crystal & symmetry & case & functional & remark & volume per atom [Å³ per atom] & expt. \\
\hline
Ti3MoCu2 & P4/mmm & - & PET-OMat-S (machine-learned potential) & - & 15.0 & - \\
monoclinic SnSe₃ & P2₁/m & - & r2SCAN+rVV10 & - & 27.2 & - \\
Rb2Li2Cd2Se3S & C2 & - & PET-MAD-S 1.6 (machine-learned potential) & - & 26.5 & - \\
monoclinic Cu₂HfSe₃ & P2₁/m & - & r2SCAN+rVV10 & - & 21.4 & - \\
Bi2O2Te & I4/mmm & +0.5% uniaxial strain along [110] & PBEsol & - & 19.9 & - \\
monoclinic AuNbSe₄ & P2/m & - & r2SCAN+rVV10 & - & 24.6 & - \\
Y5CSe4 & I4/m & - & LDA & - & 21.1 & - \\
Ba2MgPt3Sb4 & P-4m2 & - & r2SCAN+rVV10 & - & 24.8 & - \\
orthorhombic Ir₅Ni & Cmmm & - & PBEsol & - & 13.5 & - \\
CeHg & Pm-3m & - & PBEsol & - & 26.3 & volume = 27.61 Å³/atom (diffraction) \\
monoclinic BaSe₃ & Pc & - & HSE06 & doubtful: it relaxed to a cell whose proportions differ from the given one's by over 8% & 32.8 & BaSe3 (P-421m): volume = 28.15 Å³/atom (diffraction) \\
tetragonal Mn₄Al₃Ge & P4/mmm & - & PBEsol & - & 12.3 & - \\